First-principles data

PBEsol+DMFT at 600 K run on V2BiO6 in C2/m, double counting: following, kelvin: 600 finished: magnetic-ion share of the DMFT DOS at the gap edge where that share is smaller (0 if gapless or if a wide band sets the gap) = 0.0 %, electronic heat capacity coefficient by DMFT = 22.5 mJ/(mol K²)
PET-OMAD-S (machine-learned potential) run on B3 BeS finished: mean linear thermal expansivity at 300 K = 5.740 ×10⁻⁶ K⁻¹, mode-averaged Grüneisen parameter at T = 300 K = 0.752, isobaric heat capacity C_p at T = 300 K = 36.38 J/(mol K), standard entropy at 298.15 K = 30.68 J/(mol K); vs experiment: heat capacity 34 J/(mol K) (298 K), standard entropy 34 J/(mol K) (cubic)
PET-OMAD-S (machine-learned potential) run on alpha-Zr, at 4.5 GPa finished: minimum optical phonon frequency ω_min at the Γ point (imaginary modes negative) = 58.01 cm-1, mean linear thermal expansivity at 300 K = 6.229 ×10⁻⁶ K⁻¹, mode-averaged Grüneisen parameter at T = 300 K = 1.018, isobaric heat capacity C_p at T = 300 K = 24.17 J/(mol K), standard entropy at 298.15 K = 38.23 J/(mol K); vs experiment: Zr (P63/mmc) at ambient pressure: linear thermal expansion coefficient 5.85 10⁻⁶/K (298 K, commercial purity, typical value), Grüneisen parameter 0.771, standard entropy 38.99 J/(mol K) (298.15 K); Zr (hexagonal, P63/mmc) at ambient pressure: heat capacity 25.4 J/(mol K) (293 K)
r2SCAN, harmonic run on MoNiB2 in Pnma, element: Ni finished: r2SCAN ratio of the top to the bottom of the first phonon gap (1 if gapless) = 1.19, zero-point energy (ZPE) calculated with r2SCAN = 75.0 meV/atom, phonon entropy at 298 K calculated with r2SCAN = 66.0 J/(mol K), average vibrational frequency of Ni (r2SCAN) = 253 cm-1, mean force constant of Ni (r2SCAN) = 254 N/m, single-axis r.m.s. atomic displacement √⟨u²⟩ of Ni at T = 0 K (r2SCAN meta-GGA) = 0.0359 Å
a learned potential, quasi-harmonic to first order, at constant pressure, on a structure that the potential relaxed and DFT didn't run on MnNa2TeO6 in R3 finished: heat capacity at constant pressure at 300 K by a learned potential = 187 J/(mol K)
GGA-PBEsol run on rock-salt CsCl in Fm-3m finished: mean linear thermal expansivity at 300 K = 36.37 ×10⁻⁶ K⁻¹, mode-averaged Grüneisen parameter at T = 300 K = 1.627, isobaric heat capacity C_p at T = 300 K = 51.82 J/(mol K), standard entropy at 298.15 K = 104.66 J/(mol K); vs experiment: CsCl (CsCl type, Pm-3m): Grüneisen parameter 2.06 (270 K, thermal expansion); CsCl (Pm-3m): linear thermal expansion coefficient 53 10⁻⁶/K, heat capacity 52.5 J/(mol K) (298.15 K, evaluated compilation); CsCl (cubic, Pm-3m): standard entropy 101.2 J/(mol K) (298 K)
GGA-PBEsol run on 4H-ZnS in P63mc finished: standard entropy at 298.15 K = 58.88 J/(mol K); vs experiment: ZnS (phase not stated): standard entropy 58 J/(mol K) (298 K)
r2SCAN, harmonic run on ScAgS2 in R-3m finished: r2SCAN ratio of the top to the bottom of the first phonon gap (1 if gapless) = 1, zero-point energy (ZPE) calculated with r2SCAN = 31.2 meV/atom, phonon entropy at 298 K calculated with r2SCAN = 149.2 J/(mol K)
GGA-PBEsol run on B1 CsI finished: mean linear thermal expansivity at 300 K = 40.53 ×10⁻⁶ K⁻¹, mode-averaged Grüneisen parameter at T = 300 K = 1.657, isobaric heat capacity C_p at T = 300 K = 52.64 J/(mol K), standard entropy at 298.15 K = 126.20 J/(mol K); vs experiment: CsI (Pm-3m): linear thermal expansion coefficient 50 10⁻⁶/K (298 to 323 K), Grüneisen parameter 2 (298.15 K, thermodynamic), heat capacity 52.8 J/(mol K) (298.15 K, evaluated compilation), standard entropy 29.41 cal/(mol K) (298 K)
r2SCAN, harmonic, at constant volume run on ZnMg2F6 in P321 finished: harmonic heat capacity C_V at 298 K (r2SCAN) = 185.4 J/(mol K)
GGA-PBEsol run on half-Heusler LiInSn in F-43m finished: minimum optical phonon frequency ω_min at the Γ point (imaginary modes negative) = 149.0 cm-1, mean linear thermal expansivity at 300 K = 17.44 ×10⁻⁶ K⁻¹, mode-averaged Grüneisen parameter at T = 300 K = 1.289, isobaric heat capacity C_p at T = 300 K = 72.84 J/(mol K), standard entropy at 298.15 K = 115.98 J/(mol K)
PBEsol, harmonic run on BiBa4NTe in I4mm, element: Ba finished: upper bound over lower bound of the lowest phononic bandgap from DFT-PBEsol (taken as 1 without a gap) = 1.07, phonon zero-point energy (ZPE) with the PBEsol functional = 19.7 meV/atom, vibrational contribution to the entropy at T = 298 K from DFT-PBEsol = 339.5 J/(mol K), normalized first moment of the Ba partial phonon DOS (PBEsol) = 75 cm-1, PBEsol average force constant of barium = 56 N/m, one-dimensional root mean square displacement of barium atoms at 0 K (PBEsol) = 0.0446 Å
GGA-PBEsol run on ordered Zr0.75Ti0.25N in Pm-3m finished: mean linear thermal expansivity at 300 K = 6.478 ×10⁻⁶ K⁻¹, mode-averaged Grüneisen parameter at T = 300 K = 1.824, isobaric heat capacity C_p at T = 300 K = 39.88 J/(mol K), standard entropy at 298.15 K = 37.02 J/(mol K)
r2SCAN, harmonic, at constant volume run on Pt2Al3 in P-3m1 finished: harmonic heat capacity C_V at 298 K (r2SCAN) = 112.5 J/(mol K)
GGA-PBEsol run on TiTa2B6 in R-3m finished: mean linear thermal expansivity at 300 K = 5.074 ×10⁻⁶ K⁻¹, mode-averaged Grüneisen parameter at T = 300 K = 1.546, isobaric heat capacity C_p at T = 300 K = 143.19 J/(mol K), standard entropy at 298.15 K = 115.74 J/(mol K)
PBEsol, harmonic run on Tc2ReTa3 in P-3m1 finished: upper bound over lower bound of the lowest phononic bandgap from DFT-PBEsol (taken as 1 without a gap) = 1.05, phonon zero-point energy (ZPE) with the PBEsol functional = 32.3 meV/atom, vibrational contribution to the entropy at T = 298 K from DFT-PBEsol = 187.2 J/(mol K)
r2SCAN, harmonic run on ThAuN in P4/nmm finished: r2SCAN ratio of the top to the bottom of the first phonon gap (1 if gapless) = 1.62, zero-point energy (ZPE) calculated with r2SCAN = 39.6 meV/atom, phonon entropy at 298 K calculated with r2SCAN = 105.9 J/(mol K)
PBEsol, quasi-harmonic to first order, at constant pressure, with the electrons' part, if any run on Ga5Ni7Nb2 in P-3m1 finished: isobaric heat capacity C_p at 300 K (PBEsol) = 343 J/(mol K)
GGA-PBEsol run on wurtzite InSb in P63mc finished: minimum optical phonon frequency ω_min at the Γ point (imaginary modes negative) = 26.65 cm-1, mean linear thermal expansivity at 300 K = 4.734 ×10⁻⁶ K⁻¹, CTE perpendicular to c at 300 K = 4.374 ×10⁻⁶ K⁻¹, linear thermal expansivity along c at 300 K = 5.455 ×10⁻⁶ K⁻¹, mode-averaged Grüneisen parameter at T = 300 K = 0.521, isobaric heat capacity C_p at T = 300 K = 48.48 J/(mol K); vs experiment: InSb (F-43m): linear thermal expansion coefficient 5.37 10⁻⁶/K (295 K), linear thermal expansion coefficient 5.04 10⁻⁶/K (300 K, handbook value), Grüneisen parameter 0.56 (high-temperature value, thermal expansion), heat capacity 12.3 cal/(mol K) (298 K, calorimetry); InSb (sphalerite, F-43m): linear thermal expansion coefficient 4.7 10⁻⁶/K (300 K)
GGA-PBEsol run on Pt2Ga3 in P-3m1 finished: minimum optical phonon frequency ω_min at the Γ point (imaginary modes negative) = 83.24 cm-1, mean linear thermal expansivity at 300 K = 11.93 ×10⁻⁶ K⁻¹, mode-averaged Grüneisen parameter at T = 300 K = 2.211, isobaric heat capacity C_p at T = 300 K = 123.55 J/(mol K), standard entropy at 298.15 K = 198.35 J/(mol K)
a learned potential, harmonic, at constant volume, on a structure that the potential relaxed and DFT didn't run on Na3PO4 in Pnma finished: lattice specific heat C_v at 298 K (harmonic phonons, ML potential) = 144.8 J/(mol K); vs experiment: Na3PO4 (tetragonal, P-421c): heat capacity 153.47 J/(mol K) (298 K)
GGA-PBEsol run on galena (PbS) in Fm-3m finished: mean linear thermal expansivity at 300 K = 18.47 ×10⁻⁶ K⁻¹, mode-averaged Grüneisen parameter at T = 300 K = 2.136, isobaric heat capacity C_p at T = 300 K = 50.00 J/(mol K), standard entropy at 298.15 K = 88.54 J/(mol K); vs experiment: linear thermal expansion coefficient 20.3 10⁻⁶/K (cubic), Grüneisen parameter 2 (NaCl type), heat capacity 49.4 J/(mol K), standard entropy 91.3 J/(mol K) (cubic, 298 K)
a learned potential, harmonic, on a structure that the potential relaxed and DFT didn't run on WTaH3 in P4/nmm, element: H finished: upper edge divided by lower edge of the lowest-frequency gap in the phonon spectrum computed with a machine-learning force field (1 without a gap) = 6.58, zero-point energy from a machine-learned potential = 155.2 meV/atom, harmonic lattice entropy at 298 K from ML force field phonons = 83.0 J/(mol K), centroid of the H partial VDOS from a machine-learned force field (MLFF) = 1311 cm-1, rms displacement of H along one axis at 298 K from a machine-learned potential = 0.126 Å
PBEsol, harmonic, at constant volume run on InMgKAs2 in I-4m2, element: K finished: isochoric heat capacity at T = 298 K from harmonic lattice dynamics (DFT-PBEsol) = 119.0 J/(mol K)